Simulation summary

## Ge2SnSeTe2 (#71)
DFT-HSE06 results
theoretical minimum direct energy gap: 0.288 eV

## LaYO2Te (#107), (001) plane strained biaxially by -1.6%
DFT-HSE06 results
theoretical minimum direct energy gap: 3.065 eV
mh* (harmonic average over directions): 0.440 mₑ
strain energy Es: 6.498 meV per atom
average in-plane stress (tensile positive): -3.224 GPa

## WTiO4 (001) surface (#4), slab thickness = 5.1 Å
HISS+SOC results
theoretical minimum direct energy gap: 1.715 eV

## Ti2Au2AlTl (#115)
DFT-HSE06 results
theoretical minimum direct energy gap: 0.836 eV
isotropic shear modulus μ (Hill approximation): 49.77 GPa
Hill Young's modulus EH: 131.7 GPa
elastic modulus C11: 202.4 GPa
elastic modulus C12: 70.15 GPa
elastic modulus C13: 101.0 GPa

## strontium hexafluorozirconate (#67)
DFT-HSE06 results
theoretical minimum direct energy gap: 8.735 eV

## Tl2SiSe3 (P-1), -0.8% biaxial strain in the (001) plane
DFT-HSE06 results
theoretical minimum direct energy gap: 2.543 eV
strain energy Es: 0.275 meV per atom
average in-plane stress (tensile positive): -0.158 GPa

## barium aluminate (#182), +3.6% shear, axes [1-100] and [0001]
DFT-HSE06 results
theoretical minimum direct energy gap: 5.841 eV
experiment: BaAl2O4 (P63): optical gap = 6.5 eV (roughly, at 10 K, by ultraviolet excitation spectroscopy, on a powder)

## B3 beryllium sulfide, (001) plane strained biaxially by -3%
DFT-HSE06 results
theoretical minimum direct energy gap: 6.796 eV